First-principles data

crystal & symmetry & system & method & remark & result & lab value \\
\hline
Heusler SnAg₂Li & - & - & WC & - & density of states within about 0.4 eV of the Fermi level 0.227 states/eV per atom & - \\
cuprite-type Ag₂O & - & (111) face, 8.0 Å thick layer & LDA & - & surface energy 0.74 J/m² & - \\
NbTa2CN2 & P-6m2 & - & PBEsol & - & bulk modulus 334 GPa & - \\
Heusler Rh2CuSn & Fm-3m & - & phonons alone in r²SCAN, at 300 K & - & mean free path of electrons at 300 K 33.8 nm & - \\
CsMn2AsTe & I4mm & - & r²SCAN+rVV10 & - & largest altermagnetic splitting 0.76 eV; mean altermagnetic splitting 0.317 eV; lead of the best altermagnetic order over the best other 1.7 meV per magnetic atom & - \\
LaNaGe & P6̄2m, #189 & - & r2SCAN & - & density 4.87 g/cm³; cohesive energy 3.55 eV/atom; states at Fermi level 0.04 per eV per atom & - \\
α-Bi₂O₃ & P2₁/c, #14 & - & r²SCAN+rVV10 & without LO-TO splitting & highest zone-center phonon frequency 541 cm⁻¹ & - \\
L12 Al₃Sc & - & biaxially strained by +0.8% in the (111) plane & PBEsol & - & resistivity from phonons at 300 K (in the basal plane) 6.848 μΩ cm; resistivity from phonons at 300 K (along c) 6.728 μΩ cm; electron-phonon coupling constant λ 0.201; electrons' mean free path at 300 K 20.85 nm & - \\
Rh2S3 & R-3c & - & r2SCAN & - & computed band gap 0.68 eV & Rh2S3 (orthorhombic, Pbcn): band gap = 0.8 eV (thermal gap) \\
MnMgCl₄ & P2/c, #13 & double counting: following, kelvin: 600 & PBEsol+DMFT at 600 K, paramagnetic & - & paramagnet's largest lasting local moment along one axis by DMFT 4.9 μB; largest instantaneous local moment along one axis by DMFT 4.88 μB & - \\
AlInO₃ & Cc, #9 & (010) face, 9.2 Å thick layer & PBE+D3 & - & surface electron affinity 4.52 eV & - \\
Ir2RhAg & P3m1 & - & r2SCAN & - & lowest optical phonon at the zone centre (negative if imaginary) 64.01 cm⁻¹ & - \\
Ni₃Ta₂Si & P6₃/mmc, #194 & - & PBEsol & - & formation energy -0.53 eV per atom & - \\
Zn₅Mg₃O₈ & P3m1, #156 & P3m1 site ordering, fraction of unlike pairs = 12% & HSE06 & - & computed smallest direct gap 2.872 eV & - \\
SbInSeTe₂ & R3m, #160 & isolated sheet, 2-layer & MACE-MPA-0+D3(BJ) (machine-learned potential) & - & cleavage energy 0.47 J/m² & - \\
VAlN2 & P-4m2 & - & PBEsol & without LO-TO splitting & highest zone-center phonon frequency 615 cm⁻¹ & - \\
Bi2GeTe4 & R-3m & - & r2SCAN & - & volume 33.7 Å³ per atom & volume = 29.61 Å³/atom (diffraction) \\
HfH₂P₂O₆ & P3̄, #147 & - & r²SCAN+rVV10 & - & net magnetic moment 0.00 μB per atom & - \\
perovskite TiCaO₃ & Pnma, #62 & - & an independent-particle absorption spectrum (r²SCAN, shifted to HSE06's gap) & - & birefringence at 589 nm 0.006; refractive index at 589 nm 2.32; computed height of the onset of absorption above the band gap 0.05 eV & size of the birefringence = 0.017 (perovskite, at 589 nm), refractive index = 2.33 (orthorhombic, at 589 nm) \\
VMgBiO₅ & P2₁/c, #14 & - & r2SCAN & - & density 5.44 g/cm³; energy above competing phases -19 meV/atom; cohesive energy 5.22 eV/atom & density = 5.455 g/cm³ (powder, calculated from X-ray cell, X-ray diffraction) \\
Ti₅ON₄ & R3̄m, #166 & - & r²SCAN with the coupling to phonons & - & Sommerfeld coefficient γ in r2SCAN 26.76 mJ/(mol K²) & - \\
CeAg₂Br₆ & P3̄1m, #162 & - & r²SCAN+rVV10 with independent particles and r²SCAN+rVV10's gap & - & electronic permittivity by independent particles 6.55; spread of the onset of absorption between polarisations 0.02 eV & - \\
rock salt MgS & - & biaxially strained by +2% in the (001) plane & PBEsol & - & hole mass (harmonic mean over directions) 0.477 m_e; energy relative to the unstrained cell 6.885 meV/atom; mean in-plane stress, positive in tension 3.037 GPa & - \\
VPBr & P6₃mc, #186 & isolated sheet, 4-layer & PBE+D3(BJ) & - & cleavage energy 0.71 J/m² & - \\
YPd2Be3 & P6/mmm & - & PBEsol & - & volume 13.8 Å³ per atom & - \\
MgI₂O₆ & P2₁, #4 & - & r²SCAN+rVV10 & - & formation energy -1.04 eV per atom & - \\
α-Ta₂C & - & - & PBEsol & - & density of states within about 0.2 eV of the Fermi level 0.234 states/eV per atom; resistivity times mean free path, ρλ (mean over directions) 24.63 10⁻¹⁶ Ω m²; resistivity times mean free path, ρλ (in the basal plane) 26.14 10⁻¹⁶ Ω m²; resistivity times mean free path, ρλ (along c) 22.07 10⁻¹⁶ Ω m² & - \\
Rb₂Po₂O₅ & Pba2, #32 & - & r2SCAN & - & energy above competing phases -18 meV/atom & - \\
FeSi-type RuSi & P2₁3, #198 & - & CHGNet 0.3.0 (machine-learned potential) & - & lowest optical phonon at the zone centre (negative if imaginary) 48.83 cm⁻¹ & - \\
antifluorite Na₂Se & - & at p = 2 GPa & GW (G0W0@PBEsol) & - & computed band gap 3.89 eV & - \\
LaCs₃F₆ & R3̄, #148 & - & r2SCAN & - & volume 25.9 Å³ per atom & - \\
sphalerite ZnSe & - & biaxially strained by -1% in the (111) plane & PBEsol & - & energy relative to the unstrained cell 2.227 meV/atom; mean in-plane stress, positive in tension -1.364 GPa & - \\